First-principles data

Experiment gives MgGeO3 (phase not stated) a standard entropy of 70.5 J/(mol K) (298 K). ilmenite-type MgGeO3 (R-3) was studied in DFT (PBEsol), where its S(298.15 K) equals 71.20 J/(mol K).
In the lab, SnAs (Fm-3m) shows a Sommerfeld coefficient of 2.18 mJ/(mol K²). Within PBEsol with the coupling to phonons, rock-salt SnAs (No. 225) is found to have a Sommerfeld constant γ of 2.19 mJ/(mol K²).
Yb2Tl (Pnma) was studied in PBEsol, quasi-harmonic to first order, at constant pressure, with the electrons' part, if any, where its molar heat capacity Cp at 300 K using the PBEsol functional equals 79.8 J/(mol K).
Within a learned potential, harmonic, on a structure that the potential relaxed and DFT didn't, Pt₂YLiAs₂ (No. 194) (at: M) is found to have an edge ratio ν_high/ν_low of the lowest-lying vibrational band gap predicted by an ML potential (1 for a gapless spectrum) of 1.26, a zero-point energy from a machine-learned potential of 31.0 meV atom⁻¹, a S_vib (298 K, MLIP) of 217.2 J/(mol K) and a frequency of the lowest phonon branch at M with a machine-learned interatomic potential (negative values denote imaginary frequencies) of 41 cm⁻¹.
matlockite-type BaFCl (P4/nmm) (at 1.5 GPa) was studied in DFT (PBEsol), where its S(298.15 K) equals 103.26 J/(mol K).
Within DFT (PBEsol), Ca₆AsP₂I₃ (No. 12) is found to have a one-third of the trace of the high-frequency dielectric tensor of 6.368, an average linear thermal expansion coefficient at 300 K of 18.95 ×10⁻⁶ K⁻¹, a heat-capacity-weighted average of the mode Grüneisen parameters at 300 K of 1.487, a heat capacity at constant pressure (300 K) of 291.6 J/(mol K), a S(298.15 K) of 448.6 J/(mol K) and a directionally averaged long-wavelength refractive index of 2.523.
Within PBEsol, harmonic, NiSi₂P₃ (No. 44) is found to have a ratio of upper to lower edge frequency of the lowest phonon band gap (PBEsol, 1 if no gap) of 1.11, a phonon zero-point energy (ZPE) with the PBEsol functional of 56.6 meV atom⁻¹ and a vibrational contribution to the entropy at T = 298 K from DFT-PBEsol of 130.2 J/(mol K).
cubic perovskite PdSrH₃ (at: R) was studied in r2SCAN, harmonic, at constant volume, where its isochoric heat capacity at 298 K from r2SCAN harmonic lattice dynamics equals 72.0 J/(mol K).